compound, symmetry, case, experiment, method, remark, result
InGaAlP3, "P3m1, No. 156", -, -, r2SCAN+D3(BJ), -, lowest optical phonon at the zone centre (negative if imaginary) 60.36 cm⁻¹
SnBrF3, "P4/nmm, No. 129", -, -, DD-r2SCANH with spin-orbit coupling, -, calculated band gap 4.51 eV
In2TiF6, Fm-3m, -, -, G0W0@r2SCAN (with r2SCAN's spin-orbit coupling added), -, calculated least direct gap by G0W0 with spin-orbit coupling 5.80 eV; calculated excess of the least direct gap over the band gap by G0W0 with spin-orbit coupling 0.12 eV
orthorhombic Ca2Si, "Pnma, No. 62", NM calculation, "Ca2Si (Pnma): formation enthalpy -168 kJ/mol (powder, 298 K, Knudsen effusion mass spectrometry and microbalance)", r2SCAN+rVV10, -, energy of formation -0.56 eV per atom
LaB2N3, "P-62m, No. 189", wavelength: 1550, -, "crystal optics for second-harmonic generation (r2SCAN's bands, shifted to HSE06's gap)", -, birefringence at 1550 nm 0.097; shortest phase-matched harmonic 533 nm
orthorhombic NiGe, "Pnma, No. 62", -, -, "PET-OMAD, quasi-harmonic to first order (on a structure that the potential relaxed and DFT didn't)", -, mean linear thermal expansion at 300 K by a learned potential 13.3 10⁻⁶/K; thermal expansion along a at 300 K by a learned potential 15.4 10⁻⁶/K; thermal expansion along b at 300 K by a learned potential -7.1 10⁻⁶/K; thermal expansion along c at 300 K by a learned potential 31.6 10⁻⁶/K
TlI2, "P-1, No. 2", -, -, HSE, -, calculated least direct gap 1.60 eV
hcp La, "P6_3/mmc, No. 194", -, -, DFT-LDA, doubtful, density of states within about 0.2 eV of the Fermi level 1.759 states/eV per atom
HfNiSi2, "Pmn2_1, No. 31", "(100) facet, d_slab = 7.7 Å", -, WC, -, density of states within about 0.2 eV of the Fermi level 0.378 states/eV per atom
beta-Si3N4, -, "(0001) facet, d_slab = 5.9 Å", bulk Si3N4 (amorphous): band gap 5.0 eV (298 K), WC, -, calculated band gap 2.26 eV
HfTaNb4, "P4/mmm, No. 123", NM calculation, -, r²SCAN, -, volume 18.7 Å³ per atom
DyPt3B2, P6/mmm, -, -, GGA-PBE, -, density 14.96 g/cm³; energy above competing phases 216 meV/atom; states at Fermi level 0.55 per eV per atom